Computed values

RPBE gives LaBiAl2O6 (P-3m1, trigonal) a theoretical band gap of 2.30 eV.

r2SCAN predicts that Hf5ZrN6 (P-62m, hexagonal) (remark: doubtful: it includes the strain energy of another functional's geometry) has a ΔE_f of -1.87 eV atom⁻¹.

PBEsol predicts that Ru3Pd (Pm-3m) has a N(E) within ~0.4 eV of E_F of 1.181 states/eV per atom, a Hill-averaged shear modulus G_H of 178.1 GPa, an E_VRH of 448.5 GPa, a highest Gamma-point phonon wavenumber of the calculated cell of 217.5 cm-1, a mixing energy relative to Pd and Ru in the Fm-3m structure of 139.3 meV atom⁻¹ and a ν (Hill average) of 0.259.

r2SCAN gives Ac2NiVO6 (C2/m, monoclinic) (remark: the magnetic order is undecided) a maximum local magnetic moment of 1.62 Bohr magnetons, a saturation magnetisation μ_0M_s of 0.28 T and an E(lowest non-FM order) − E(FM) of 1 meV per magnetic atom.

PBEsol predicts that Ni3RhAl4 (Im-3m, cubic) has a volume of 12.2 Å^3/atom.

PBEsol gives CaPb4Er4S11 (C2/m, monoclinic) a volume of 23.9 Å^3/atom.

r2SCAN+rVV10 gives AlB2-type BaGa2 (P6/mmm) a volume of 28.4 Å^3/atom.

r2SCAN+rVV10 gives Rb2TlBiF6 (Fm-3m, cubic) a crystal density of 5.18 g/cm^3, a decomposition energy (negative if stable) of 119 meV atom⁻¹ and an atomization energy per atom of 3.74 eV atom⁻¹.

r2SCAN gives LuAlSi (Cmcm, orthorhombic) a volume of 18.3 Å^3/atom.

PBEsol gives PtAu (Cmme, orthorhombic) (2 + 2 superlattice) a volume of 16.1 Å^3/atom.

PBE predicts that a neutral vacant germanium site in ZnGeN2 (R3m, rhombohedral) (under -0.8% of biaxial strain in the (0001) plane (on the ordered crystal's own axes), 28-atom cell) (remark: doubtful: the moment doesn't fit the electron count, so bands are partly filled on this k-mesh) has a net μ_spin per cell of 1.778 Bohr magnetons and a largest local spin magnetic moment μ_spin of 0.708 Bohr magnetons.

r2SCAN predicts that Sr2CuO2Br2 (I4/mmm, tetragonal) has a maximum local magnetic moment of 0.50 Bohr magnetons, a saturation magnetisation μ_0M_s of 0.00 T and an E(lowest non-FM order) − E(FM) of -78 meV per magnetic atom.

r2SCAN gives NaLaVO4 (P4/nmm) a crystal density of 5.14 g/cm^3, a decomposition energy (negative if stable) of 36 meV atom⁻¹ and an atomization energy per atom of 5.96 eV atom⁻¹.

PBEsol, quasi-harmonic to first order predicts that Ba2AuBi (Fm-3m) has an α_L (directional mean, 300 K, PBEsol) of 23.1 ×10⁻⁶ K⁻¹, a thermodynamic Gruneisen parameter γ_th from PBEsol at T = 300 K of 2.01 and a thermal pressure coefficient αK_T at 300 K (PBEsol) of 2.39 MPa/K.

PBEsol gives cubic Na3Sb (Fm-3m, cubic) an elastic tensor component C44 of 26.35 GPa and a ν (Hill average) of 0.279.

r2SCAN predicts that Y2ScB4N (R-3m, rhombohedral) has a crystal density of 4.86 g/cm^3, a decomposition energy (negative if stable) of 54 meV atom⁻¹, an atomization energy per atom of 6.24 eV atom⁻¹ and an electronic DOS g(E_F) of 0.20 per eV per atom.

vdW-DF-cx predicts that LiAuS (Cmcm) has a volume of 19.1 Å^3/atom. In experiments on LiAuS (Fddd), the volume is 18.69 Å³/atom (153 K, diffraction).

spin-polarised G₀W₀@r2SCAN gives PdClF (Pmn21, orthorhombic) (start: r²SCAN) a r²SCAN-based G₀W₀ offset of the lowest unoccupied d level above the conduction band edge of 0.00 eV.

r2SCAN predicts that Th3P2N2 (R-3m) has a crystal density of 8.61 g/cm^3, a decomposition energy (negative if stable) of -83 meV atom⁻¹ and an atomization energy per atom of 6.74 eV atom⁻¹.

r2SCAN predicts that KZr2AsTe2 (P63/mmc, hexagonal) has a modulus of elasticity in shear of 30 GPa and a Young's modulus of elasticity of 76 GPa.

r2SCAN predicts that Ag2HgCl4 (P21/m, monoclinic) has a net magnetization of 0.00 μ_B/atom.

r2SCAN+D4 gives Si6I7Br7 (P1) (anion: Br) a hydrolysis energy (forming HBr) of -1.25 eV per H₂O.

PBE gives a La2Ru(101) slab (Pnnm, orthorhombic) a specific surface energy of 0.71 J/m².

the Bethe-Salpeter equation (on r2SCAN's bands) gives BaCd2TlSb3 (Imm2, orthorhombic) (gap: HSE06) a Bethe-Salpeter binding energy E_b of the first singlet exciton of 0.036 eV.

r2SCAN+U predicts that CsK2MoF6 (F-43m, cubic) has a crystal density of 3.68 g/cm^3.

r2SCAN gives V4Os3Si (Im-3m, cubic) a crystal density of 12.30 g/cm^3, an atomization energy per atom of 6.24 eV atom⁻¹ and an electronic DOS g(E_F) of 0.80 per eV per atom.

r2SCAN gives CdAuSn (P63/mmc, hexagonal) a theoretical band gap of 0.00 eV.

r2SCAN+rVV10 gives Mg2ZnTe (Fm-3m, cubic) a volume of 22.5 Å^3/atom.

r2SCAN gives K2Au (Cmcm, orthorhombic) a lowest principal plasma energy of 1.66 eV, a solar absorptance of a flat surface of 65 %, a luminous transmittance in daylight (200 nm film) of 15 % and an intermediate-to-maximum principal plasma frequency ratio of 0.87.

r2SCAN gives elpasolite-type K2NaGaF6 a ΔE_f of -3.09 eV atom⁻¹.

PBEsol predicts that a phosphorus atom occupying a sulfur lattice site (3-fold site) in a sheet of Bi2S3 (8.33% P) (remark: doubtful) has a work function of 6.21 eV.

PBE gives V2FeB6 (P6/mmm, hexagonal) a volume of 7.7 Å^3/atom.